We ran HSE06@PBE on GeSiAs2Cl2 (C2) (under biaxial strain of +0.75% in the (001) plane) and found that its calculated Eg (direct) is 1.784 eV.
We ran r²SCAN on Ac2RuPtGe2 (Imm2) and found that its ρ is 10.14 g/cm^3, its decomposition energy (negative if stable) is 80 meV atom⁻¹, its atomisation energy per atom is 5.33 eV/atom and its DOS at EF is 0.43 per eV per atom.
When Hf3ZrO8 (P-42m) (+1% uniaxial strain along [001], other dimensions held) is calculated with GGA-PBE, the energy relative to the unstrained structure is 0.757 meV atom⁻¹ and the axial stress under uniaxial loading (tensile positive) is 2.552 GPa.
When Cs4RaU3O12 (Fmm2) is calculated with r2SCAN+rVV10, the magnetic moment is 0.00 μB/atom.
We ran r2SCAN+U+rVV10 on Rb2MnCl6 (Fm-3m) and found that its ρ is 3.13 g/cm^3 and its decomposition energy (negative if stable) is -36 meV atom⁻¹.
We ran GGA-PBEsol on YBi2O4I (P4/mmm) (remark: doubtful) and found that its κL,c(300 K) is 1.238 W/mK.
We ran r²SCAN on Li2SiS3 (Cmc21) and found that its dh is 0.9 pC/N, its algebraically smallest principal piezoelectric strain constant under a polar-axis field is -4.5 pC/N, its max. piezoelectric shear coefficient d_shear is 8.9 pC/N and its largest squared coupling factor of the thickness-shear mode is 2.6 %.
We ran r2SCAN+rVV10 on In3GaBr4 (Pmm2) and found that its formation enthalpy is -0.68 eV/atom.
When Nb3B2 (P4/mbm) is calculated with r²SCAN, the ρ is 7.86 g/cm^3, the decomposition energy (negative if stable) is -32 meV atom⁻¹, the atomisation energy per atom is 7.05 eV/atom and the DOS at EF is 0.27 per eV per atom. Experiment gives it a density of 7.99 g/cm³ (D5a, tetragonal, calculated from lattice constants, X-ray).
When wurtzite AlN (P63mc) (at 3 GPa) is calculated with optB88-vdW, the V/N is 10.6 Å^3/atom. In the lab, AlN (P63mc) at ambient pressure shows a volume of 10.43 Å³/atom (diffraction).
We ran r²SCAN on magnesium pyrovanadate (C2/m) and found that its ρ is 3.29 g/cm^3, its decomposition energy (negative if stable) is 14 meV atom⁻¹ and its atomisation energy per atom is 5.74 eV/atom. Experiment gives Mg2V2O7 (triclinic, P-1) a density of 3.1 g/cm³.
When ZrSiO (P4/nmm) is calculated with GGA-PBE, the frequency of the lowest Γ-point optical mode (negative values denote imaginary frequencies) is 146.4 cm^-1.
We ran GGA-PBEsol on Mg2HgSSe2 (I-4m2) (remark: doubtful) and found that its static relative permittivity is 11.3.
We ran GGA-PBEsol on O3-NaScO2 (R-3m) and found that its elastic stiffness constant C33 is 175.4 GPa, its elastic stiffness constant C44 is 51.38 GPa, its Hill-averaged Poisson ratio is 0.223, its longitudinal sound velocity vl (polycrystalline) is 7.695 km s⁻¹, its transverse sound velocity vt of the polycrystalline aggregate is 4.595 km s⁻¹ and its Debye temperature (elastic) is 668.4 K.
When Ti3Ir3Ge2Si (P3) is calculated with r²SCAN, the electronic density of states near the Fermi level (within about 0.2 eV) is 0.555 states/eV per atom.
We ran PBE+D3(BJ) on Ag11CuSn4 (Fmm2) (under biaxial strain of +3% in the (010) plane) and found that its calculated VBM–CBM gap is 0.00 eV.
When Cr2VO5 (Cc) (transition: Curie) is calculated with PBE force theorem, the Weiss constant θ from force-theorem Jij is 163 K.
When a (11-20) slab of wurtzite aluminum antimonide (slab thickness = 10.9 Å) is calculated with GGA-PBEsol, the surface IP is 5.01 eV. When AlSb (phase not stated) is measured, the surface ionisation energy is 5.22 eV (photothreshold).
When Nb3In (Fm-3m) is calculated with r²SCAN, the formation enthalpy is 0.04 eV/atom.
We ran r²SCAN on MgCu2-type ScAl2 and found that its ρ is 3.05 g/cm^3, its decomposition energy (negative if stable) is -53 meV atom⁻¹, its atomisation energy per atom is 4.27 eV/atom and its DOS at EF is 0.57 per eV per atom. In experiments on it, the density is 3.017 g/cm³ (X-ray density).
When Ba4SnTeS4 (Pmn21) is calculated with r²SCAN, the magnetic moment is 0.00 μB/atom.
We ran PBEsol, harmonic on RbBiOSe (P4/nmm) and found that its lowest Γ-point optical phonon frequency (PBEsol, negative if imaginary) is 44 cm^-1, its highest Γ-point phonon frequency without LO-TO splitting (PBEsol) is 616 cm^-1, its minimum phonon wavenumber over wave vectors that double the unit cell (DFT-PBEsol, negative when imaginary) is 23 cm^-1, its GGA-PBEsol frequency of the leading phonon instability (negative, 0 if absent) is 0 cm^-1, its maximum phonon frequency (PBEsol) is 627 cm^-1 and its average phonon frequency (PBEsol) is 139 cm^-1.
When MgZnO2 (R3m) ([11-20] axis strained uniaxially by +1.5%) is calculated with rigid-ion Morse (force field), the energy relative to the unstrained structure is 0.690 meV atom⁻¹ and the axial stress under uniaxial loading (tensile positive) is 1.209 GPa.
We ran r2SCAN+rVV10 on TlLaF4 (I41/amd) and found that its shear modulus G is 19 GPa and its Young's modulus (Y) is 52 GPa.